{"compound": "La8Ni5Al3I3", "space_group": "P-6m2", "method": "r²SCAN", "largest atomic moment [μB]": 0.12, "magnetisation [T]": 0.01, "size of the spin polarisation at Fermi level [%]": 17, "lead of parallel spins over the best other order [meV per magnetic atom]": 11}
{"compound": "B2 MgAu", "space_group": "Pm-3m", "method": "DFT-LDA", "bulk modulus [GPa]": 111}
{"compound": "PbSnO3", "space_group": "Amm2", "method": "PBE0", "computed band gap [eV]": 3.05, "lab value": "PbSnO3 (Fd-3m): band gap = 2.8 eV (powder, UV-vis diffuse reflectance)"}
{"compound": "Li7RuRh", "space_group": "P3m1", "method": "r²SCAN", "net magnetic moment [μB/atom]": 0.00}
{"compound": "HfTiTc", "space_group": "I4mm", "method": "GGA-PBEsol", "density [g/cm³]": 10.69, "states at Fermi level [per eV per atom]": 1.16}
{"compound": "RbBiS2", "space_group": "R-3m", "method": "optB88-vdW", "volume [Å³/atom]": 29.6}
{"compound": "CsSnF3", "space_group": "R3c", "method": "rev-vdW-DF2", "density [g/cm³]": 4.55, "energy above competing phases [meV/atom]": 20}
{"compound": "boron subphosphide (B6P)", "space_group": "R-3m", "system": "biaxially strained by +2.4% in the (0001) plane", "method": "GGA-PBEsol", "energy relative to the unstrained cell [meV/atom]": 15.04, "mean in-plane stress, positive in tension [GPa]": 11.97}
{"compound": "Ba5Al4Si4H6", "space_group": "R3m", "method": "r2SCAN+rVV10", "density [g/cm³]": 3.86, "energy above competing phases [meV/atom]": 23, "cohesive energy [eV/atom]": 3.68}
{"compound": "Mn5F6", "space_group": "R-3m", "method": "r2SCAN+U", "density [g/cm³]": 2.82, "energy above competing phases [meV/atom]": 333, "states at Fermi level [per eV per atom]": 0.05}
{"compound": "ordered Sc0.5Al0.5N", "space_group": "P-4m2", "method": "HSE", "computed smallest direct gap [eV]": 4.191}
{"compound": "SrEuRu4As4", "space_group": "P4/mmm", "method": "r²SCAN", "largest atomic moment [μB]": 6.82, "magnetisation [T]": 0.41, "size of the spin polarisation at Fermi level [%]": 16, "lead of parallel spins over the best other order [meV per magnetic atom]": 3}